Compound & Symmetry & System & Method & Remark & Magnetization M [μB per atom] & measured \\
\hline
Co$_7$Pt & No. 225 & under biaxial strain of +3% in the (001) plane & rMGGAC & doubtful: the cells may be in different spin or electronic states, so their differences needn't come from the stated change & 1.72 & - \\
Ir$_7$Ni$_3$ & No. 12 & under biaxial strain of +1.5% in the (001) plane & DFT (r2SCAN) & doubtful & 0.46 & - \\
C$_{22}$H$_{24}$CuN$_{14}$O$_6$ & No. 2 & - & r²SCAN+rVV10 & - & 0.01 & - \\
Rb$_3$Tl$_3$CoF$_8$ & No. 166 & - & r²SCAN+U & - & 0.20 & - \\
thiospinel MnCr$_2$S$_4$ & - & - & r²SCAN0 & - & 1.57 & saturation moment per atom = 0.1757 μB (single crystal, 1.8 K, SQUID magnetometry) \\
Rb$_2$KNiBr$_6$ & No. 14 & - & r²SCAN+U+rVV10 & - & 0.10 & - \\
Sr$_7$Ga$_{16}$CrTe$_{16}$Se$_{16}$ & No. 3 & - & DFT (r2SCAN) & the magnetic order is undecided & 0.07 & - \\
NpOBr$_2$ & No. 8 & - & r²SCAN+rVV10 & - & 0.00 & - \\
Sn2VMo2Se10 & P-3m1 & on the lattice of Sn2VMo2S10 & hybrid DFT (HSE06) & - & 0.08 & - \\
PbZrTiSnO6 & R3m & - & DFT (r2SCAN) & - & 0.00 & - \\
Cu$_6$TiSi$_2$S$_9$ & No. 44 & - & DFT (r2SCAN) & - & 0.00 & - \\
V$_3$RuIr$_2$ & No. 123 & - & DFT (r2SCAN) & - & 0.00 & - \\